Calculated properties

Calculations on CsRhSn4 (space group No. 140) with r²SCAN yield a ρ of 6.09 g/cc, a cohesive energy of 3.50 eV/atom and a total density of states (TDOS) at EF of 0.19 per eV per atom.
Calculations on Ba2Ta2O7 (space group Cmcm) with GW (G0W0@r²SCAN) yield a calculated band gap Eg of 4.93 eV.
Calculations on Pd5InS (space group No. 123) with phonons alone in r²SCAN, at 300 K yield an electron mean free path λ at 300 K (r2SCAN) of 6.3 nm.
With r²SCAN, we obtain for RaZn2As2 (space group I4/mmm) a cell volume per atom of 24.0 A^3/atom.
With r²SCAN, we obtain for brizziite (NaSbO3) a ρ of 4.94 g/cc, an energy relative to competing phases of -86 meV per atom and a cohesive energy of 4.22 eV/atom. Measurements on NaSbO3 (R-3) find a density of 4.8 g/cm³ (powder, commercial grade, about 95% pure).
With LDA, we obtain for the (001) face of Al2Cu (space group No. 10) (19.6 Å film) a work function φ of 4.46 eV.
With r²SCAN+U, we obtain for double perovskite Bi2FeCrO6 a site magnetic moment (max.) of 3.93 Bohr magnetons, a saturation magnetization of 0.19 T and an energy of the lowest non-ferromagnetic order relative to the ferromagnetic state of -29.3 meV per magnetic atom.
Calculations on a free-standing 2D crystal of CuSbPCl (space group No. 156) (1 layer) with SevenNet-0+D3(BJ) (machine-learned potential) yield a ΔHf of -0.13 eV/atom.
Calculations on LaRh6Si4 (space group P-6m2) with anisotropic Eliashberg theory in PBEsol yield a Tc obtained by solving the anisotropic Eliashberg equations of 0.0 K.
Calculations on Ti2FeRu (space group No. 225) with GGA-PBEsol yield a cell volume per atom of 13.3 A^3/atom.
With GGA-PBEsol, we obtain for NiAs-type PtSn (space group P63/mmc) a min. optical phonon freq. at Γ (imag. as negative) of 76.83 cm-1, a phonon-induced electrical resistivity parallel to the basal plane at 300 K of 6.172 μΩ·cm, a c-axis ρe-ph at 300 K of 14.19 μΩ·cm, an electron-phonon coupling constant λ of 0.349 and a mean free path of electrons at 300 K of 14.16 nm.
Calculations on V2O5 (space group P4/nmm) with r²SCAN+rVV10 (remark: or more) yield an electron effective mass in the heaviest direction of 50 m_e.
With r²SCAN, we obtain for PtO2 (space group Pnma) a net magnetization of 0.00 μB/atom.
With r²SCAN+rVV10, we obtain for AgLaOS (space group No. 129) a cell volume per atom of 18.5 A^3/atom. When it is measured, the volume is 18.74 Å³/atom (diffraction).
Calculations on orthorhombic AgF2 with r²SCAN yield a ΔHf of -1.33 eV/atom. In experiments on it, the formation enthalpy is -86 kcal/mol (298 K).
Calculations on YbAu4 (space group No. 87) with GGA-PBE yield a rigidity modulus of 22.4 GPa and an elastic modulus (E) of 62 GPa.
Calculations on YZr3P4 (space group No. 221) with a learned potential, at 300 K with vibrations, on a structure that the potential relaxed and DFT didn't yield a finite-temperature volume V at 300 K (MLIP, vibrations included) of 19.13 A^3/atom.
With r²SCAN, we obtain for HfNiB2 (space group Pnma) a B0 of 244 GPa.
With r²SCAN+rVV10, we obtain for CsHg2I5 (space group No. 146) a net magnetization of 0.00 μB/atom.
With GGA-PBE, we obtain for CsCl-type MnZn a ρ of 7.24 g/cc, an energy relative to competing phases of 95 meV per atom, a cohesive energy of 2.43 eV/atom and a total density of states (TDOS) at EF of 0.54 per eV per atom.
Calculations on B1 ScN (+0.75% biaxial strain in the (001) plane) with SevenNet-l3i5 (machine-learned potential) (remark: without LO-TO splitting) yield an ω_max(Γ) of 313 cm-1. Experimentally, ScN (Fm-3m) has a highest zone-centre phonon of 340.7 cm⁻¹ (film, spectroscopic ellipsometry).
With GGA-PBEsol, we obtain for ZrGa2Al (space group Fm-3m) (on the lattice of ZrCu2Al) a mean density of states in a window of roughly ±0.2 eV centred on EF of 0.857 states/eV per atom, a mean Fermi velocity ⟨vF⟩ of 4.680 10⁵ m/s, a C11 of 84.54 GPa, a C12 of 236.3 GPa, a C44 of -61.69 GPa and a polarization-averaged intraband plasma energy of 6.658 eV.
Calculations on TaWMoC2 (space group R3m) with r²SCAN yield a cell volume per atom of 12.0 A^3/atom.
Calculations on SrZn2N2 (space group No. 164) with HSEsol yield a cell volume per atom of 13.0 A^3/atom.